Calculated properties

| compound | space group | system | measured | theory | result |
|---|---|---|---|---|---|
| SrPt3Ga2 | P6/mmm | - | - | rev-vdW-DF2 | elastic constant C33 263.5 GPa; elastic constant C44 55.59 GPa; Poisson's ratio (Hill average) 0.291; longitudinal speed of sound in a polycrystal 4.269 km/s; transverse speed of sound in a polycrystal 2.319 km/s; elastic Debye temperature 290.2 K |
| τ-Co20Al3B6 | - | - | - | DFT (r2SCAN) | highest phonon frequency 586 cm-1; mean phonon frequency 289 cm-1; Debye temperature of the mean phonon frequency 554 K; widest phonon gap 95 cm-1; zero point energy 53.7 meV/atom; isochoric specific heat at 298 K 0.457 J/(g K) |
| monoclinic KClO3 | P21/m | - | volume = 17.05 Å³/atom (diffraction) | DFT (r2SCAN) | volume 17 Å³/atom |
| orthorhombic TaRu2P | Pnma | ruthenium-99 Mössbauer spectra | - | DFT (r2SCAN) | mean isomer shift against Ru metal -0.15 mm/s |
| orthorhombic Ti8Ir7Al15 | Imm2 | - | - | DFT (r2SCAN) | elastic constant (C44) 115 GPa; elastic constant (C55) 106 GPa; elastic constant (C66) 84.4 GPa |
| Mg2C3 | C2/m | at 600 K | - | DFT (r2SCAN) | lattice thermal conductivity 6.7 W/(m K); isotopically pure lattice thermal conductivity 6.8 W/(m K); lattice thermal conductivity in 100 nm grains 5.5 W/(m K); lattice thermal diffusivity 2.0 mm²/s; isochoric heat capacity 3.30 MJ/(m³ K); heat capacity weighted anharmonic linewidth percent of frequency 4.1 |
| cubic ZrCuAuIn | F-43m | - | - | DFT (r2SCAN) | elastic constant (C11) 153 GPa; elastic constant (C12) 125 GPa; elastic constant (C44) 62.3 GPa |
| trigonal MnCr2O8 | P-3 | - | - | r2SCAN+U+rVV10 | calculated layer band gap 1.88 eV; calculated layer least direct gap within one spin 1.93 eV |
| tetragonal Ba2Ca2P2S | I4/mmm | - | - | HSE06 with spin–orbit coupling | undoped Seebeck coefficient (600 K) -330 μV/K; undoped Seebeck coefficient (900 K) -272 μV/K |
| orthorhombic Na2PtSe2(010) surface | Cmc21 | terminated by Se over Na, from the bulk band edges | - | hybrid DFT (HSE06) | surface ionization energy 4.8 eV |
| tetragonal CuIn3P2Te2 | P-4m2 | Mg substitutional on Cu (MgCu), at the allowed chemical potentials that minimize its formation energy | - | r2SCAN+rVV10 with HSE06 band edges | formation energy with Fermi level at valence band top (charge +1) -0.09 eV; formation energy with Fermi level at valence band top (charge 0) 0.71 eV |
| Sr2MgZn3 | Imm2 | - | - | DFT (r2SCAN) | mean Bader basin volume (Sr) 22.2 Å³; mean Bader basin volume (Mg) 18.8 Å³; mean Bader basin volume (Zn) 33.7 Å³ |
| Cs3ScTa2O8 | P-3m1 | - | - | r2SCAN shifted to the HSE06 gap | refractive index at long wavelengths 1.80; electronic permittivity 3.24; refractive index at 589 nm 1.83; birefringence at long wavelengths 0.008; birefringence at 589 nm 0.008; Abbe number 45 |
| tetragonal Ta2Rh2In | I4/mmm | - | - | DFT (r2SCAN) | lattice constant a 3.136 Å; lattice constant c 17.16 Å; density 13.43 g/cm³; mean distance to the nearest neighbour 2.717 Å |
| tetragonal SrMn2As2 | I4/mmm | - | SrMn2As2 (trigonal CaAl2Si2-type, P-3m1): ordered moment = 3.6 μB (for Mn, neutron diffraction) | DFT (r2SCAN) | largest atomic moment 3.88 μB; magnetisation 0.00 T; lead of parallel spins over the best other order -445 meV per magnetic atom |
| α-PbO2-type GeO2 | - | temperature: 300, bands: hse06, carriers: electrons, doping: 19 | - | perturbation theory (r2SCAN) | electronic permittivity, as AMSET was given it 4.1 |
| C5H5NICl | P-1 | - | - | hybrid DFT (HSE06) | calculated band gap 2.5 eV |
| monoclinic SrIn2(P2O7)2 | C2/c | - | - | DFT (r2SCAN) | bulk modulus 85 GPa |
| orthorhombic FeNi5Ir2 | Pbam | - | - | hybrid DFT (HSE06) | calculated band gap 0.0 eV |
| zincblende CdO | - | - | CdO (Fm-3m): smallest direct gap = 2.2 eV | hybrid DFT (HSE06) | calculated smallest direct gap 1.001 eV |
| triclinic FrTe3Se | P-1 | - | - | r2SCAN+rVV10 | mean Bader charge (Fr) 0.80 e; mean Bader charge (Te) -0.09 e; mean Bader charge (Se) -0.53 e |
| Ti8Zn | I4/mmm | - | - | DFT (r2SCAN) | volume 17 Å³/atom |
| orthorhombic La3GaO6(110) surface | Cmc21 | - | - | DFT (r2SCAN) | surface energy 0.9 J/m2 |
| orthorhombic Nb3GaC | Cmcm | - | - | DFT (r2SCAN) | superconducting gap 0.27 meV; gap spread 62 %; London penetration depth 73 nm; coherence length 190 nm; Sommerfeld coefficient with phonon enhancement 8.2 mJ/(K² mol of formula units); states of both spins at Fermi level 0.46 per eV per atom |